First-principles data

[band alignment (HSE06, as a correction to r²SCAN)] rhombohedral YAlO3 (R-3c), (11-20)-oriented surface, against: GaAs (remark: about 0.8 eV more on a face of like energy): E_CBM − E_CBM(GaAs) at the HSE06 level = 3.00 eV
[r²SCAN] tetragonal BaTiO3 (P4mm), (100) surface, ending in BaO over TiO2 and, on the other side, ending in TiO2 over BaO: average surface formation energy = 1.13 J/m², occupied surface-state energy relative to the VBM = 0.74 eV, mean direction-averaged surface stress (tensile positive) = 2.0 N/m
[r²SCAN] V4W3Mo4 (C2/m): E_form = -0.1 eV atom⁻¹
[PBE0] monoclinic InGaZnO4 (P2/m), hafnium-vacancy pair (Hf(In)–V(In)), modeled as an ordered alloy (remark: Hf_In–v_In can rearrange into a lower defect): Eb (energy released on pairing) for Hf(In)• + V(In)′′ → (Hf(In)-V(In))′ = 1.17 eV, Eb (energy released on pairing) for Hf(In)• + V(In)′′′ → (Hf(In)-V(In))′′ = 1.38 eV
[GGA-PBEsol] Zr2Al3, (110) film, about 9 Å thick ({210} on the underlying cubic axes), with Zn for the outermost Al: DOS within ~0.2 eV of EF = 0.782 states/eV per atom
[PET-MAD-S 1.6+D3(BJ) (machine-learned potential)] trigonal InTe (P-3m1): lowest ω_opt(Γ) (< 0 if imaginary) = 32.86 1/cm
[r²SCAN] V3AsO9 (Cc): density of states effective mass for electrons = 2.3 m0, conduction band effective density of states Nc at 300 K = 8.9e+19 cm⁻³, ΔE to next CB = 0.16 eV, hole effective mass = 3.8 m0, hole density-of-states effective mass = 6.3 m0, effective density of states in the valence band at 300 K = 4e+20 cm⁻³
[PBEsol, at 300 K with vibrations] hexagonal Nd2Zn6Ge3 (P-62m): V(300 K) from PBEsol including phonons = 18.35 A^3/atom [lab value: volume 18.75 Å³/atom (diffraction)]
[r²SCAN+rVV10] BaLaPd2Sb2 (P-3m1): EFG Vzz (Sb) = -15.1 ×10²¹ V/m², asymmetry parameter η of the Sb EFG tensor = 0.00, magnitude of the Sb quadrupole coupling constant = 198 MHz, highest pure quadrupole resonance frequency of antimony = 59.3 MHz
[r²SCAN] tetragonal HfZrPd2 (P4/mmm): mean Hf Bader volume = 14.6 Å³, mean Zr Bader volume = 14.3 Å³, mean Pd Bader volume = 22.3 Å³
[r²SCAN] tetragonal BaSrCa2As2O (I4mm): lowest ω_opt(Γ) (< 0 if imaginary) = 75.81 1/cm
[r²SCAN+rVV10] V3S2 (I4/mmm): unscreened Drude plasma frequency ħω_p = 3.28 eV, lowest of the three principal unscreened plasma energies = 1.13 eV, lowest-energy plasmon = 22.23 eV, total solar absorptance of an opaque surface = 49 %, T_vis of a 10 nm film = 29 %, spectral width of the hyperbolic regime = 0.11 eV
[r²SCANh] rhombohedral TlAsF6 (R-3), (11-20)-plane biaxial strain: -3%: calculated VBM–CBM gap = 6.0 eV
[r²SCAN] ikunolite (Bi4S3), (0001)-oriented surface: Ead (intact H2O, r2SCAN) = -0.17 eV
[r²SCAN+rVV10] BeSiAsP (Cc): E_form = -0.4 eV atom⁻¹
[HSE] monoclinic Ca3Al2As4 (C2/c): calculated direct gap Eg^dir = 1.73 eV, calculated Eg^SOC = 1.71 eV